SCAN run on Ba4Sb2O (space group Cmcm) finished: net spin moment = 0.0 μ_B/atom
r2SCAN run on LiSrAs (space group Pnma, #62) finished: volume per atom = 23 Å³/atom [observed: volume 23.13 Å³/atom (295 K, diffraction)]
HSE06 run on Pb4SnS4Se (space group R-3m, #166), +2% biaxial strain in the (0001) plane, other dimensions held finished: calculated electronic band gap = 0.6 eV
HSE06 run on Sc2V3O8 (space group Cmc2_1, #36) finished: calculated smallest direct gap = 1.61 eV
PBEsol run on CdHfN2 (space group I4_1/amd, #141) finished: formation energy from the elements = -0.8 eV/atom
r2SCAN+U run on Ba2CoSi2O7 (space group P-42_1m, #113), at 300 K finished: 50% thermal conductivity accumulation frequency at 100 nm grain size = 50 1/cm, 90% thermal conductivity accumulation frequency at 100 nm grain size = 218 1/cm
r2SCAN run on CsKH4 (space group P1, #1) finished: energy separation between the two highest valence bands = 0.20 eV
PBEsol run on CdHgZn3S3Te2 (space group Cm, #8) (remark: without LO-TO splitting) finished: ω_max(Γ) = 313 1/cm